{"formula": "Ga3AsTe2Se", "sg": "Cm, no. 8", "xc": "DFT-r2SCAN", "remark": "signs depend on the cell's orientation", "d32 (SHG) [pm/V]": -89.3, "d13 (SHG) [pm/V]": -77.3, "d11 (SHG) [pm/V]": 54.5, "d12 (SHG) [pm/V]": -44.4, "d33 (SHG) [pm/V]": 39.8, "d31 (SHG) [pm/V]": 27.3}
{"formula": "amorphous Al2SiO5", "case": "C on Si's site", "xc": "DFT-HSE06", "remark": "this method missed its lab check; a learned potential made the glass; HSE06 spreads holes too much in silica; often inside a band", "standard deviation over sites of the vertical charge transition level above the VBM, charge -1 to -2 [eV]": 0.16}
{"formula": "Cr3W", "sg": "Fm-3m, no. 225", "xc": "DFT-r2SCAN", "tungsten 5d density of states at the Fermi energy per eV per tungsten atom": 0.13, "chromium 3d density of states at the Fermi energy per eV per chromium atom": 0.14}
{"formula": "MnYbGe", "sg": "Pnma, no. 62", "xc": "DFT-r2SCAN", "volume per atom [Å³/atom]": 20, "experiment": "volume 20.85 Å³/atom (diffraction)"}